| compound | symmetry | case | theory | remark | result | experimental value |
|---|---|---|---|---|---|---|
| Ni₅Pt₆Ga | Immm, #71 | - | r2SCAN | - | bulk resistivity times mean free path along the axis where the product is largest 10.6 ×10⁻¹⁶ Ω m²; charge-current spin polarization P_j 57 % | - |
| Ti₃Ir₂PtAl₃ | P-62m, #189 | - | LDA | - | wavenumber of the lowest-lying optical phonon at the Brillouin zone centre (negative if imaginary) 93.79 1/cm | - |
| Cs₂SrSn₂Se₄ | C2/m, #12 | - | r2SCAN+rVV10 shifted to the HSE06 gap | - | refractive index in the long-wavelength limit 2.66; high-frequency dielectric constant 7.06; real part of the complex refractive index at 589 nm 3.49; Δn(λ → ∞) 0.509; birefringence (λ = 589 nm) 2.420; direct absorption onset at α = 1 μm⁻¹ 1.41 eV | - |
| CeMgGeH | P4/nmm, #129 | - | HSE06 | - | calculated band gap 0.00 eV | - |
| SmTbCF2 | P3m1 | - | r2SCAN | - | ab-plane effective electron mass 0.48 mₑ; m_e* along c 0.84 mₑ | - |
| monoclinic zirconium oxide | P2₁/c, #14 | (Hf_Zr + C_O) complex | r2SCAN | - | binding energy (C_O³⁺ + Hf_Zr⁰ -> (C_O-Hf_Zr)³⁺, energy cost of separating the pair) -0.01 eV; binding energy (C_O⁺ + Hf_Zr⁰ -> (C_O-Hf_Zr)⁺, energy cost of separating the pair) -0.05 eV; binding energy (C_O²⁻ + Hf_Zr⁰ -> (C_O-Hf_Zr)²⁻, energy cost of separating the pair) -0.04 eV | - |
| Hf₂PtS₂Se₄ | Cm, #8 | -2% uniaxial strain parallel to [001] | HSE06+D3(BJ) | - | calculated band gap 1.45 eV | - |
| Ba₂CrNbS₆ | C2/m, #12 | - | r2SCAN | - | mean Cr spin moment together with the spin it induces in its surroundings 3 μ_B | - |
| Cs2AgVS4 | Fddd | - | PBE+D3 | - | unit cell dimension a 5.781 Å; lattice constant b 13.976 Å; unit-cell parameter c 24.010 Å | a = 5.846, b = 13.943, c = 24.241 Å (on the paper's own axes) |
| CaIrSi | P4/nmm, #129 | - | r2SCAN | - | shear modulus of elasticity 57.7 GPa; modulus of elasticity 140 GPa; transverse contraction ratio 0.21; ρ 7.33 g/cm³; modulus of hydrostatic compression 68.2 GPa; universal anisotropic index 1.7 | - |
| C₂₈H₁₆N₁₀NiS₄ | I-4, #82 | - | r2SCAN+rVV10 shifted to the HSE06 gap | - | refractive index in the long-wavelength limit 2.06; high-frequency dielectric constant 4.26; real part of the complex refractive index at 589 nm 2.34; Δn(λ → ∞) 0.055; birefringence (λ = 589 nm) 0.168; direct absorption onset at α = 1 μm⁻¹ 2.61 eV | - |
| Cd3GeI8 | R-3m | +0.5% biaxial strain in the (0001) plane | rVV10 | - | elastic strain energy 0.262 meV atom⁻¹; mean in-plane normal stress in the tension-positive convention 0.228 GPa | - |
| MgZr₂C | P6₃/mmc, #194 | - | r2SCAN | - | shear modulus of elasticity 24.2 GPa; modulus of elasticity 66.8 GPa; transverse contraction ratio 0.38; ρ 4.75 g/cm³; modulus of hydrostatic compression 90.4 GPa; universal anisotropic index 33 | - |
| AgUCl₆ | C2/m, #12 | - | r2SCAN+rVV10 | - | effective mass of electrons in the layer plane 43 mₑ; electron DOS mass m_de 24 mₑ; N_c at 300 K 2.9e+21 cm^-3; CB1–CB2 separation within the CBM spin channel 0.00 eV; m_h* 1.5 mₑ; hole eff. mass (in-plane) 1.2 mₑ | - |
| Rb₂NaNpS₄ | P2/m, #10 | - | r2SCAN+rVV10 | - | centre of gravity of the occupied S 3p states with respect to the top of the valence band -1.78 eV | - |
| Ca₃NiZn₃ | C2/m, #12 | - | r2SCAN | - | formation energy -0.24 eV per atom | - |
| Ni2In3 | P-3m1 | (11-20) surface, ending in Ni2In3 over Ni2In3 | r2SCAN | - | vertical relaxation of surface nickel (negative towards the centre of the slab) -0.14 Å; vertical relaxation of surface indium (negative towards the centre of the slab) 0.12 Å | - |
| MoRhPt₆ | C2/m, #12 | - | r2SCAN | - | shortest Mo–Pt distance 2.72 Å; minimum Pt–Pt interatomic distance 2.73 Å; shortest Rh–Pt distance 2.76 Å | - |
| MnFeCoSb | F-43m, #216 | - | r2SCAN | - | magnetic moment on the manganese atom 3.30 μ_B; magnetic moment on the iron atom 0.90 μ_B; magnetic moment on the cobalt atom 1.06 μ_B | - |
| CsLiPr₂S₄ | Cmcm, #63 | - | r2SCAN+rVV10 | - | m*_h,∥c 0.91 mₑ; effective hole mass parallel to a 2.4 mₑ; hole eff. mass (b direction) 5.1 mₑ | - |
| Li₃Rh₄AgCd₄Sn₄(101) surface | P-42m, #111 | - | RPBE | relaxed again to a volume 8% larger than its try's | energy of hydrogen adsorption with the revised Perdew–Burke–Ernzerhof (RPBE) functional -0.34 eV | - |
| WFe₅Ir₆ | Immm, #71 | - | r2SCAN | - | N(E_F) with SOC 0.61 per eV per atom; cohesive energy with SOC 5.92 eV per atom | - |
| InGaP₂O₈ | C2, #5 | - | PET-OMat-S (machine-learned potential) | - | volume 15.9 Å3/atom | - |
| MnFe₂(PO₄)₃ | C2/c, #15 | - | r2SCAN+U | - | valence-band effective DOS at 300 K 1e+20 cm^-3; splitting between the top valence band and the next same-spin band 0.09 eV; energy spacing ΔE between the α- and β-spin valence-band tops 0.17 eV | - |
| cubic Co₂MnSi(110)/cubic TiIr₃(110) | - | - | r2SCAN+rVV10 | - | interface separation energy 4.86 J m⁻²; shortest interatomic distance across the interface 2.44 Å; work function of Co₂MnSi minus that of TiIr₃ 0.0220 eV | - |
| LaYBiTe | R3m, #160 | - | r2SCAN+rVV10 | - | electric field gradient asymmetry η at the bismuth nucleus 0.00; Bi NQCC (absolute value) 33.5 MHz; highest ν_NQR(Bi) 5.59 MHz; tellurium electric field gradient (V_zz) -2.76 ×10²¹ V/m²; electric field gradient asymmetry η at the tellurium nucleus 0.00 | - |
| non-crystalline (Al₂O₃)₀.₅₃₈(MgO)₀.₄₆₂ | - | - | r2SCAN+rVV10 | a learned potential made the glass; this method failed its lab check; its conductivities tend to be low | thermal conductivity (Allen-Feldman, 600 K) 1.84 W/(m·K) | - |
| strontium disulfide (SrS₂) | I4/mcm, #140 | - | HSE06 | - | calculated minimum direct band gap 3.03 eV | - |
| LaAcCr₂O₈ | I-4m2, #119 | - | r2SCAN+U shifted to the HSE06 gap | - | calculated absorption onset relative to the band gap 0.14 eV; direct absorption onset at α = 10 μm⁻¹ 4.32 eV; 589 nm absorption coefficient due to k-conserving transitions 0.00 per μm; ideal solar cell efficiency for a 0.5 μm thick absorber with direct absorption only 8.2 % | - |
| LaAuZn₃ | Cmcm, #63 | - | r2SCAN | - | density of electronic states at ε_F 0.79 per eV per atom | - |
| Tl₅AcS₄ | C2/m, #12 | - | r2SCAN+rVV10 | - | mean Bader basin volume V_Bader of Tl 31.2 Å^3; mean Bader basin volume V_Bader of Ac 24.4 Å^3; mean Bader basin volume V_Bader of S 30.0 Å^3 | - |
| AgCuPdF6 | P42nm | - | r2SCAN | - | mean on-site interatomic force constant (IFC) for Ag 116 N/m; mean on-site interatomic force constant (IFC) for Cu 258 N/m; mean on-site interatomic force constant (IFC) for Pd 241 N/m; mean on-site interatomic force constant (IFC) for F 82 N/m | - |